DFT results

SmOCl in P4/nmm, holes
functional: HSE
600 K Seebeck coefficient when doped to 1e+18 carriers per cubic centimeter: 810 μV/K
600 K Seebeck coefficient when doped to 1e+19 carriers per cubic centimeter: 612 μV/K
600 K Seebeck coefficient when doped to 1e+20 carriers per cubic centimeter: 415 μV/K
600 K Seebeck coefficient when doped to 1e+21 carriers per cubic centimeter: 226 μV/K

BeAt₂ in C2/c
functional: r²SCAN+D3(BJ)
calculated E_gap: 3.65 eV

TaMo₂ intermetallic in Cmcm
functional: SCAN
calculated E_gap: 0.00 eV

AgCuAu₂ intermetallic in Pmm2
functional: PET-OMAD-S (machine-learned potential)
lowest zone-centre optic mode frequency (negative when imaginary): 52.33 cm⁻¹

Ba₃Rh₄Zn₂ intermetallic in C2/m
functional: r²SCAN
G: 19.7 GPa
tensile modulus: 53.2 GPa
Poisson's ratio (μ): 0.35
D_calc: 7.37 g/cm^3
bulk modulus under hydrostatic loading: 57.4 GPa
universal anisotropy index A^U: 1.3

ZnNiF4 in C2/c
functional: r²SCAN+U
abs(CQ) for Ni: 2.71 MHz
highest NQR transition frequency for Ni: 1.49 MHz

rubidium potassium cadmium hydride (Rb₂KCdH₅) in I4/mcm
functional: r²SCAN
abs(CQ) for K: 1.61 MHz
highest NQR transition frequency for K: 0.807 MHz
Cd-site Vzz: -2.12 ×10²¹ V/m²
EFG asymmetry parameter η at the Cd site: 0.00

BaBePH in P3m1
functional: TASK
calculated E_gap: 2.28 eV

USbTe in P4/nmm, (100) face, 8.5 Å thick
functional: HSE03
maximum site-projected spin moment: 2.608 μB

BaSiN₂ in Cmce
functional: r²SCAN0
calculated smallest direct gap: 5.333 eV
experiment: band gap = 4.1 eV (powder, diffuse reflectance)

C₈H₁₂CuN₁₈O₆ in P1̄
functional: r²SCAN+rVV10
hole mass mh at 10 degrees from [101̄]: 42 m_0

ZrI4 in C2/c, neutral I vacancy (site 3 of 4), 40-atom cell, Zr-rich
functional: PET-OMat-S+D3(BJ) (machine-learned potential)
defect formation energy: 0.81 eV